DFT-r2SCAN run on Sr₂Ag₅Ga₄ in Fmmm finished: avg. Bader vol. (Sr) = 20.3 Å^3, avg. Bader vol. (Ag) = 23.6 Å^3, avg. Bader vol. (Ga) = 20.2 Å^3
HSE06 + SOC run on Ba₂ZnUO₆ in Fm3̄m, holes finished: S (600 K, doping 1e+18 cm⁻³) = 758 μV/K, S (600 K, doping 1e+19 cm⁻³) = 560 μV/K, S (600 K, doping 1e+20 cm⁻³) = 362 μV/K, S (600 K, doping 1e+21 cm⁻³) = 174 μV/K
DFT-r2SCAN run on MgHf₂Ru₅B₂ in P4/mbm finished: DOS at EF with SOC = 0.79 per eV per atom, cohesive energy per atom with spin-orbit coupling (SOC) = 6.21 eV atom⁻¹
DFT-PBEsol run on Ba₂SrCaO₄ in P2/m, Va_Ca× defect, calculated in a cell of 32 atoms finished: net spin magnetic moment per cell = 2 Bohr magnetons, largest local magnetic moment (spin contribution) = 0.348 Bohr magnetons
r2SCAN+U run on LuCrO₄ in I4₁22 finished: ΔEf = -2.8 eV atom⁻¹
r2SCAN+rVV10 run on CaLaAgTe₃ in P2₁/m finished: rigidity modulus = 22.1 GPa, Young modulus = 56.3 GPa, Poisson ratio = 0.27, crystallographic density Dx = 5.95 g/cm^3, incompressibility K = 39.4 GPa, universal anisotropy factor AU = 0.75
DFT-PBEsol run on CuHg₂GaSe₄ in I4̄2m, Va_Se× defect, pure-element reservoirs, 32-atom supercell finished: defect formation energy = 2.1 eV
DFT-r2SCAN run on SrCaAu₂Al₂ in P3̄m1 finished: ρλ figure of merit along the worst transport axis = 32.5 ×10⁻¹⁶ Ω m²
DFT-r2SCAN run on BeO in P6₃/m finished: volume = 8 Å3/atom; vs experiment: BeO (P63mc): volume = 6.90 Å³/atom (diffraction)
DFT (LDA) run on TlGeI₃ in R3̄ finished: computed bandgap energy = 1.6 eV
DFT-r2SCAN run on K₂RhN₂ in P3̄m1 finished: main component Vzz of the EFG tensor at K = 1.74 ×10²¹ V/m², quadrupole asymmetry parameter for potassium = 0.00, magnitude of CQ(K) = 2.53 MHz, maximum potassium nuclear quadrupole resonance (NQR) frequency = 1.27 MHz, main component Vzz of the EFG tensor at Rh = -6.85 ×10²¹ V/m², quadrupole asymmetry parameter for rhodium = 0.00
DFT-r2SCAN run on ZrSiP2 in Pm, Sn substituting for Si, 14.3% Sn finished: lattice constant a = 3.722 Å, length of lattice vector b = 3.682 Å, cell length c = 5.385 Å, mean dopant–neighbour distance over the 3 closest atoms = 2.512 Å, per-atom volume change ΔV/V0 = 2.122 %
r2SCAN+rVV10 run on AgSeF5 in Pnma finished: avg. Bader vol. (Ag) = 17.9 Å^3, avg. Bader vol. (Se) = 11.6 Å^3, avg. Bader vol. (F) = 12.9 Å^3
DFT-r2SCAN run on Na4SnS4 in P-421c, at 300 K finished: cubic anharmonic force as a percentage of the harmonic force at classical thermal displacements = 24, Γ_4ph as a percentage of Γ_total for heat-carrying phonons = 13, percentage contribution of tunneling to thermal conductivity = 26
DFT-r2SCAN run on ScB12 in Fm-3m, dilute Si solute (remark: it replaces B) finished: solution energy E_sol at solute saturation = 1.51 eV, misfit volume ΔV = 8.1 Å³ per solute atom, strongest solute–vacancy binding energy among neighboring sites = 1.94 eV
r2SCAN+rVV10 run on Lu₂WO₆(001) on a Cu₂HgGeS₄(110) substrate finished: minimum interfacial distance = 1.84 Å, interface dipole barrier = -0.70 eV